Computed values

SiGe [P-3m1], +1% biaxial strain in the (0001) plane by HSE06 -> computed E$_g$^dir 0.550 eV
β-lithium antimonide, uniaxial strain ∥ [110]: +1.6%, transverse dimensions constant by PBEsol -> computed E$_g$^dir 2.261 eV [experiment: Li3Sb (Fm-3m): smallest direct gap 3.1 eV (film, optical)]
KYSe$_2$ [R$\bar{3}$m, #166] by PBE0@PBE -> computed E$_g$^dir 4.456 eV
ZrSSe, nanosheet by LDA -> computed E$_g$^dir 1.142 eV